| formula | space group | system | functional | result | measured |
|---|---|---|---|---|---|
| AlSiCN | R3m | temperature: 300 | r2SCAN | phonon thermal conductivity along the c axis at 300 K from r2SCAN Boltzmann transport calculations 219.62 W/(m K) | - |
| aluminium antimonate | Cmmm | temperature: 300 | r2SCAN | phonon thermal conductivity along the c axis at 300 K from r2SCAN Boltzmann transport calculations 58.40 W/(m K) | - |
| Mg4ZnTe5 | R3m | temperature: 300, grain: 1 | r2SCAN+rVV10 | phonon thermal conductivity along the c axis at 300 K from r2SCAN Boltzmann transport calculations 7.61 W/(m K) | - |
| magnesium orthovanadate | R-3m | temperature: 300 | r2SCAN | phonon thermal conductivity along the c axis at 300 K from r2SCAN Boltzmann transport calculations 10.29 W/(m K); increase in κ_L from natural abundance to isotopically pure at 300 K in r2SCAN 0.8 % | - |
| LiHfON | I4_1md | temperature: 300, grain: 20 | r2SCAN | phonon thermal conductivity along the c axis at 300 K from r2SCAN Boltzmann transport calculations 9.48 W/(m K) | - |
| CdP2 | Pna21 | temperature: 300 | r2SCAN+rVV10 | phonon thermal conductivity along the c axis at 300 K from r2SCAN Boltzmann transport calculations 9.67 W/(m K) | CdP2 (P43212): thermal conductivity = 15 W/(m K) (single crystal, 300 K) |
| Si5As2 | C2/m | temperature: 300 | r2SCAN | phonon thermal conductivity along the c axis at 300 K from r2SCAN Boltzmann transport calculations 21.43 W/(m K) | - |
| Mg2InO2(BO3) | P2/m | temperature: 300 | r2SCAN | phonon thermal conductivity along the c axis at 300 K from r2SCAN Boltzmann transport calculations 10.56 W/(m K) | - |
| delafossite YCuO2 | R-3m | temperature: 300 | r2SCAN | phonon thermal conductivity along the c axis at 300 K from r2SCAN Boltzmann transport calculations 23.56 W/(m K) | - |
| ZnPtO3 | R3c | temperature: 300 | r2SCAN | phonon thermal conductivity along the c axis at 300 K from r2SCAN Boltzmann transport calculations 18.65 W/(m K) | - |
| K3Na2AlGe2S8 | P1 | temperature: 300 | r2SCAN | phonon thermal conductivity along the c axis at 300 K from r2SCAN Boltzmann transport calculations 0.63 W/(m K) | - |
| ZnAlAsS | Pmm2 | temperature: 300 | r2SCAN | phonon thermal conductivity along the c axis at 300 K from r2SCAN Boltzmann transport calculations 11.94 W/(m K) | - |
| InTe | R3m | temperature: 300 | r2SCAN+rVV10 | phonon thermal conductivity along the c axis at 300 K from r2SCAN Boltzmann transport calculations 1.13 W/(m K) | InTe (I4/mcm): thermal conductivity = 1.2 W/(m K) (single crystal, along c, 300 K, less the electrons' part, PPMS thermal transport option) |
| Rb4CuCdSnSb | Pmma | temperature: 300 | r2SCAN | phonon thermal conductivity along the c axis at 300 K from r2SCAN Boltzmann transport calculations 0.31 W/(m K) | - |
| SrThAsP | F-43m | temperature: 300, grain: 50 | r2SCAN+rVV10 | phonon thermal conductivity along the c axis at 300 K from r2SCAN Boltzmann transport calculations 6.36 W/(m K); κ_lat of a polycrystal with 50 nm grains normalised to the single-crystal value (vdW-corrected r2SCAN, T = 300 K) 35 % | - |
| Cs2Cd4ZnSnSe8 | C2/c | temperature: 300 | r2SCAN+rVV10 | phonon thermal conductivity along the c axis at 300 K from r2SCAN Boltzmann transport calculations 0.34 W/(m K) | - |